Simulation summary

| Crystal | Space group | Case | Method | Remark | Result | experiment |
|---|---|---|---|---|---|---|
| Ga2O3 (01-12) (R-3c) covered by Ta (100) (Im-3m) | - | - | r2SCAN+rVV10 | this method failed a lab check: work of separation | work of separation (WoS) 3.01 J m-2 | - |
| Sr2RhAg | Amm2, orthorhombic | - | r²SCAN | - | hyperbolic bandwidth 0.00 eV; mean imaginary part of the interband dielectric function from 800 to 2500 nm 30 | - |
| In2Ge2O7 (010) (C2/m) covered by MoSi2 (001) (I4/mmm) | - | - | r2SCAN+rVV10 | this method failed a lab check: work of separation | work of separation (WoS) 2.15 J m-2 | - |
| 4H-SiC | P6_3mc, hexagonal | Si-site Ba, Wyckoff site 2a, x = 0, y = 0, z = 0 | DD-RSH-CAM | - | emission FWHM at room temperature for electron capture in charge state 0 0.42 eV | - |
| Bi2InSe4Cl | C2/m, monoclinic | - | SCAN0 | - | calculated band gap 2.40 eV | - |
| Ta2Cr2C3 | C2/m, monoclinic | - | r²SCAN | - | elastic constant C44 147 GPa; elastic constant C55 120 GPa; elastic constant C66 219 GPa; elastic constant C15 -15.2 GPa; elastic constant C25 -38.1 GPa; elastic constant C35 -16.7 GPa | - |
| In3Sn3Se8 | R-3m | 119Sn Mössbauer spectrum | r2SCAN+rVV10 | - | Sn isomer shift relative to CaSnO3 or SnO2 3.46 mm/s; Mössbauer quadrupole splitting of tin -0.20 mm/s; zz component of the Sn electric-field-gradient tensor in its principal axis system 2.30 ×10²¹ V/m²; asymmetry parameter of the electric field gradient at Sn 0.57 | - |
| ZnRh2O4 (100) (Fd-3m) covered by ZnGa2O4 (100) (Fd-3m) | - | - | r2SCAN+rVV10 | - | shortest distance across the interface 1.97 Å; interface dipole Δ 0.453 eV | - |
| Ba4Sn3O10 | I4/mmm, tetragonal | Ba-site K, lattice site 4e (0, 0, 0.3), growth environment where the defect forms most readily | r2SCAN with HSE06 band edges | - | charge-state +1 formation energy (EF at the VB maximum) 1.44 eV; charge-state 0 formation energy (EF at the VB maximum) 1.35 eV; charge-state -1 formation energy (EF at the VB maximum) 2.06 eV | - |
| SbAs3O4F4 | P1 | - | r2SCAN+D3(BJ) | - | lowest optical phonon frequency at Γ (imaginary shown as negative) 52.75 cm^-1 | - |
| Tl2Cu2HfS4(010) surface | C2/m, monoclinic | 5.6 Å thick film | HSE06 | - | calculated Eg (direct) 2.049 eV | - |
| MnGaGe | P4/nmm, tetragonal | - | HSE06 | - | net magnetization 1.25 μ_B/atom | saturation moment per atom 0.5533 μB (4.2 K, saturation magnetization) |